DFT results

SnGe7 (No. 156); PBEsol; a-axis lattice constant 4.091 Å; unit-cell edge length c 13.45 Å
Cd3Se2Te (No. 36), uniaxial [100] strain of -3.6%; PBEsol; a-axis lattice constant 12.71 Å; b lattice parameter 7.733 Å; unit-cell edge length c 7.240 Å; theoretical density 5.812 g/cc; average nearest-neighbour interatomic distance 2.651 Å; shortest Te–neighbor distance in the first coordination shell 2.787 Å
Ga4PAs3 (No. 215); PBEsol; a-axis lattice constant 5.606 Å; theoretical density 5.040 g/cc; average nearest-neighbour interatomic distance 2.405 Å
MgY4ScOs2 (No. 166); PBE; a-axis lattice constant 5.010 Å; unit-cell edge length c 24.75 Å; theoretical density 7.456 g/cc; average nearest-neighbour interatomic distance 3.048 Å
HfTi7Si8 (No. 6); r²SCAN; a-axis lattice constant 5.027 Å; b lattice parameter 3.646 Å; unit-cell edge length c 13.12 Å
γ-TiAl (P4/mmm), at 6 GPa; PBEsol; a-axis lattice constant 2.753 Å; unit-cell edge length c 3.977 Å; theoretical density 4.125 g/cc; average nearest-neighbour interatomic distance 2.753 Å; shortest Al–neighbor distance in the first coordination shell 2.753 Å; largest Al–ligand distance in the first coordination shell 2.783 Å; vs experiment: TiAl (tetragonal P4/mmm): a = 2.826, c = 4.074 Å (phase in multiphase Dy-doped Ti-Al alloy, XRD Rietveld refinement); TiAl (γ, P4/mmm) at ambient pressure: density 3.83 g/cm³
BaSrHf2O6 (No. 123), P4/mmm ordered phase, 33% dissimilar pairs; PBE; a-axis lattice constant 4.166 Å; unit-cell edge length c 8.331 Å; theoretical density 7.787 g/cc; average nearest-neighbour interatomic distance 2.247 Å
rock-salt KF; PBEsol; a-axis lattice constant 5.309 Å; theoretical density 2.578 g/cc; average nearest-neighbour interatomic distance 2.655 Å; mean separation ⟨d⟩ between potassium and its 6 closest neighbors 2.655 Å; vs experiment: a = 5.34 Å (298 K, x-ray diffraction), density 2.5257 g/cm³ (cubic, single crystal, 298 K)
NaCl-type LuN; PBEsol; a-axis lattice constant 4.710 Å; theoretical density 12.01 g/cc; average nearest-neighbour interatomic distance 2.355 Å; vs experiment: a = 4.76 Å, density 11.6 g/cm³ (cubic, 298 K)
alpha-Mg, 4 GPa; PBEsol; a-axis lattice constant 3.095 Å; unit-cell edge length c 4.959 Å; theoretical density 1.962 g/cc; average nearest-neighbour interatomic distance 3.056 Å; shortest Mg–neighbor distance in the first coordination shell 3.056 Å; largest Mg–ligand distance in the first coordination shell 3.095 Å; vs experiment: Mg (HCP, P63/mmc) at ambient pressure: density 1.74 g/cm³ (298 K); Mg (hcp, P63/mmc) at ambient pressure: a = 3.209, c = 5.21 Å (298 K)
MnSnS2 (No. 12); PBE; a-axis lattice constant 6.668 Å; b lattice parameter 3.843 Å; unit-cell edge length c 6.889 Å; theoretical density 4.733 g/cc; average nearest-neighbour interatomic distance 2.683 Å; ∠(a, c) of the conventional cell 109.1 °
CO2 (P3221), at 5 GPa; PBEsol; a-axis lattice constant 3.989 Å; unit-cell edge length c 4.569 Å; theoretical density 3.482 g/cc; average nearest-neighbour interatomic distance 1.388 Å; shortest C–neighbor distance in the first coordination shell 1.388 Å; largest C–ligand distance in the first coordination shell 1.394 Å; vs experiment: CO2 (solid, Pa-3) at ambient pressure: density 1.594 g/cm³ (173 K)
TiVC2 (No. 123); PBEsol; a-axis lattice constant 2.975 Å; unit-cell edge length c 4.192 Å; theoretical density 5.500 g/cc; average nearest-neighbour interatomic distance 2.096 Å
body-centered cubic V, 6 GPa; PBEsol; a-axis lattice constant 2.931 Å; theoretical density 6.716 g/cc; average nearest-neighbour interatomic distance 2.539 Å; shortest V–neighbor distance in the first coordination shell 2.539 Å; largest V–ligand distance in the first coordination shell 2.539 Å; (V − V0)/V0 -2.848 %; vs experiment: V (bcc, Im-3m) at ambient pressure: a = 3.03 Å; V (cubic, Im-3m) at ambient pressure: density 6110 kg/m³ (298 K)
L10 CoPd, spin-restricted; PBE; a-axis lattice constant 2.674 Å; unit-cell edge length c 3.618 Å; theoretical density 10.62 g/cc; average nearest-neighbour interatomic distance 2.617 Å
LaIrSi3 (No. 107); r²SCAN; a-axis lattice constant 4.288 Å; unit-cell edge length c 9.869 Å; vs experiment: a = 4.278, c = 9.831 Å (BaNiSn3 type, powder x-ray diffraction)
Nb2RuIrO8 (No. 65), uniaxial [010] strain of -3%; PBE; a-axis lattice constant 6.566 Å; b lattice parameter 6.473 Å; unit-cell edge length c 6.349 Å; theoretical density 7.472 g/cc; average nearest-neighbour interatomic distance 1.999 Å; shortest O–neighbor distance in the first coordination shell 1.987 Å
AlBAs2 (No. 115), 6 GPa; PBEsol; a-axis lattice constant 3.574 Å; unit-cell edge length c 5.343 Å; theoretical density 4.567 g/cc; average nearest-neighbour interatomic distance 2.174 Å; shortest As–neighbor distance in the first coordination shell 2.110 Å; largest As–ligand distance in the first coordination shell 2.364 Å
YPd2Si2 (No. 139); PBEsol; a-axis lattice constant 4.095 Å; unit-cell edge length c 9.921 Å; theoretical density 7.147 g/cc; average nearest-neighbour interatomic distance 2.525 Å; vs experiment: a = 4.128, c = 9.857 Å (powder, X-ray diffraction)
2H-MoSSe (No. 186), at a (0001) biaxial strain of +1.5%; PBE+D3(BJ); a-axis lattice constant 3.260 Å; unit-cell edge length c 12.30 Å
AlB2-type TaB2 (No. 191); r²SCAN; a-axis lattice constant 3.089 Å; unit-cell edge length c 3.308 Å; theoretical density 12.30 g/cc; average nearest-neighbour interatomic distance 2.000 Å; vs experiment: a = 3.067 Å (polycrystal, X-ray diffraction), density 12.6 g/cm³ (AlB2 type, X-ray density)
Pt3PdGe4 (No. 6); r²SCAN; a-axis lattice constant 5.762 Å; b lattice parameter 3.686 Å; unit-cell edge length c 6.167 Å; theoretical density 12.45 g/cc; average nearest-neighbour interatomic distance 2.487 Å; ∠(a, c) of the conventional cell 90.09 °
CdZnSeTe (P3m1); PBEsol; a-axis lattice constant 4.264 Å; unit-cell edge length c 7.130 Å; theoretical density 5.684 g/cc; average nearest-neighbour interatomic distance 2.587 Å
diamond cubic Si (Fd-3m), at 2 GPa; PBEsol; a-axis lattice constant 5.395 Å; theoretical density 2.375 g/cc; average nearest-neighbour interatomic distance 2.336 Å; shortest Si–neighbor distance in the first coordination shell 2.336 Å; largest Si–ligand distance in the first coordination shell 2.336 Å; (V − V0)/V0 -2.017 %; vs experiment: Si (diamond cubic, Fd-3m) at ambient pressure: a = 5.431 Å (300 K); Si (diamond type, Fd-3m) at ambient pressure: density 2.33 g/cm³
tetragonal CsO2; r²SCAN; a-axis lattice constant 4.369 Å; unit-cell edge length c 7.241 Å; theoretical density 3.962 g/cc; average nearest-neighbour interatomic distance 1.871 Å; vs experiment: a = 4.477, c = 7.35 Å (293 K, diffraction), density 3.8 g/cm³ (tetragonal)
WGeSi (No. 129); PBEsol; a-axis lattice constant 3.254 Å; unit-cell edge length c 8.033 Å; theoretical density 11.11 g/cc; average nearest-neighbour interatomic distance 2.601 Å; min. internuclear distance 2.583 Å
Ti6Ni16Ge7 (Fm-3m), Hf substituting for Ti, 1 in 6; PBEsol; a-axis lattice constant 11.29 Å; average distance from the impurity site to the 17 nearest atoms 2.936 Å; volumetric strain based on volume per atom 0.986 %
AlB2-type VB2 (No. 191), 15 GPa; PBEsol; a-axis lattice constant 2.942 Å; unit-cell edge length c 2.929 Å; theoretical density 5.489 g/cc; average nearest-neighbour interatomic distance 1.880 Å; shortest V–neighbor distance in the first coordination shell 2.243 Å; largest V–ligand distance in the first coordination shell 2.243 Å; vs experiment: VB2 (AlB2 type, P6/mmm) at ambient pressure: density 5.1 g/cm³ (X-ray density); VB2 (C32, P6/mmm) at ambient pressure: a = 3, c = 3.06 Å
InN, Al atom occupying an In lattice site (Al(In)), on 1 of 18 sublattice sites; r²SCAN; a-axis lattice constant 3.524 Å; unit-cell edge length c 5.689 Å; average distance from the impurity site to the 4 nearest atoms 1.933 Å; volumetric strain based on volume per atom -2.179 %
Sn4S7Se (No. 160), uniaxial [0001] strain of -2%; PBE; a-axis lattice constant 7.562 Å; unit-cell edge length c 17.86 Å; theoretical density 4.382 g/cc; average nearest-neighbour interatomic distance 2.605 Å; shortest S–neighbor distance in the first coordination shell 2.588 Å; largest S–ligand distance in the first coordination shell 2.615 Å
antifluorite Li2Se; PBEsol; a-axis lattice constant 5.938 Å; theoretical density 2.946 g/cc; average nearest-neighbour interatomic distance 2.571 Å; shortest Li–neighbor distance in the first coordination shell 2.571 Å; largest Li–ligand distance in the first coordination shell 2.571 Å; vs experiment: a = 6.005 Å (antifluorite), density 2.91 g/cm³
LaGa2 (No. 191); PBEsol; a-axis lattice constant 4.273 Å; unit-cell edge length c 4.379 Å; theoretical density 6.675 g/cc; average nearest-neighbour interatomic distance 2.744 Å; vs experiment: a = 4.329 Å (hexagonal)